First-principles data

With r²SCAN, we obtain for hexagonal ordered Hf2Te0.5Se0.5 [P-6m2] a volume of 22.2 Å³/atom. With r²SCAN, we obtain for tetragonal K2BeFeO4 [I-4] a volume of 13.1 Å³/atom. Calculations on AlNbN2 [P63/mmc] with r²SCAN yield a volume of 9.4 Å³/atom. Calculations on monoclinic K3LuF6 [P21/c] with r²SCAN yield a volume of 18.1 Å³/atom. Experiment gives PtSiSb (Pbca) a volume of 18.99 Å³/atom (diffraction). With r²SCAN, we obtain for orthorhombic PtSiSb [Pbca] a volume of 19.5 Å³/atom. With SevenNet-l3i5 (machine-learned potential), we obtain for orthorhombic GeTiO4 [Pmn21] a volume of 10.2 Å³/atom. As measured, ZnO (P63mc) has a volume of 11.90 Å³/atom (293 K, diffraction). With DFT-LDA, we obtain for rock-salt zinc monoxide a volume of 9.5 Å³/atom. When Li6Si2O7 (P-421m) is measured, the volume is 9.68 Å³/atom (diffraction). Calculations on Li6Si2O7 [P-421m] with r²SCAN yield a volume of 9.5 Å³/atom. Calculations on La4BiO4I [Cmmm] with GGA-PBE yield a volume of 23.4 Å³/atom. Experimentally, CdTe (F-43m) has a volume of 34.01 Å³/atom (diffraction). Calculations on hexagonal cadmium(II) telluride with GGA-PBEsol yield a volume of 34.2 Å³/atom. As measured, unstrained SnO2 (P42/mnm) has a volume of 11.92 Å³/atom (diffraction). With GGA-PBEsol, we obtain for rutile tin(IV) oxide (biaxially strained by -1.5% in the (001) plane) a volume of 12.0 Å³/atom. Experimentally, TaN (P6/mmm) has a volume of 11.28 Å³/atom (diffraction). Calculations on hexagonal TaN (tantalum(III) nitride) [P63mc] with GGA-PBEsol yield a volume of 12.8 Å³/atom. With r²SCAN, we obtain for hexagonal Ta2Be3Al [P63/mmc] a volume of 12.5 Å³/atom. Experimentally, Ca2MgSi2O7 (P-421m) has a volume of 12.82 Å³/atom (348 K, diffraction). With HSE, we obtain for Ca2MgSi2O7 [C2/c] a volume of 13.1 Å³/atom. With r²SCAN, we obtain for orthorhombic ReCoGa4 [F222] a volume of 13.8 Å³/atom. With r²SCAN, we obtain for orthorhombic TaNi2Os [Pmmn] a volume of 13.0 Å³/atom. With vdW-DF-cx, we obtain for trigonal Tm2PtO2S2Cl2 [P-3m1] a volume of 18.9 Å³/atom. Calculations on orthorhombic RuPo2 [Pnnm] with r2SCAN+rVV10 yield a volume of 25.6 Å³/atom. With r²SCAN, we obtain for Na13Ca3C2P2 [P4/mmm] a volume of 32.8 Å³/atom. Calculations on orthorhombic K5Th2F13 [Amm2] with r²SCAN yield a volume of 16.3 Å³/atom. With GGA-PBEsol, we obtain for trigonal Pb2CdSTe2 [P-3m1] a volume of 28.5 Å³/atom. With r²SCAN, we obtain for orthorhombic GdHfB8 [Cmmm] a volume of 9.7 Å³/atom. Calculations on tetragonal Pb2SnSe3 [I4/mmm] with MACE-MPA-0 (machine-learned potential) yield a volume of 29.4 Å³/atom. With GGA-PBEsol, we obtain for trigonal YScN2 [P3m1] a volume of 15.1 Å³/atom. With r²SCAN, we obtain for hexagonal Nb3B2S2 [P-6m2] a volume of 12.9 Å³/atom. In the lab, BN (F-43m) shows a volume of 5.91 Å³/atom (diffraction). Calculations on w-boron nitride with GGA-PBEsol yield a volume of 5.9 Å³/atom. When NaInSe2 (R-3m) at ambient pressure is measured, the volume is 23.79 Å³/atom (diffraction). Calculations on rhombohedral NaInSe2 [R-3m] (at p = 2 GPa) with DFT-LDA yield a volume of 22.2 Å³/atom. With GGA-PBEsol, we obtain for tetragonal RhPtAgAl3 [P4mm] a volume of 14.4 Å³/atom. Calculations on CsGaCr2O8 [P-3m1] with r²SCAN yield a volume of 17.1 Å³/atom. Experimentally, CdS (F-43m) has a volume of 24.81 Å³/atom (diffraction). With LAK, we obtain for zinc-blende cadmium monosulfide a volume of 26.5 Å³/atom. Calculations on TaGa2 [P6/mmm] with PET-OMAD-S (machine-learned potential) yield a volume of 15.7 Å³/atom. When HgGa2S4 (I-4) is measured, the volume is 22.21 Å³/atom (diffraction). With GGA-PBEsol, we obtain for defect chalcopyrite mercury gallium sulfide a volume of 22.2 Å³/atom.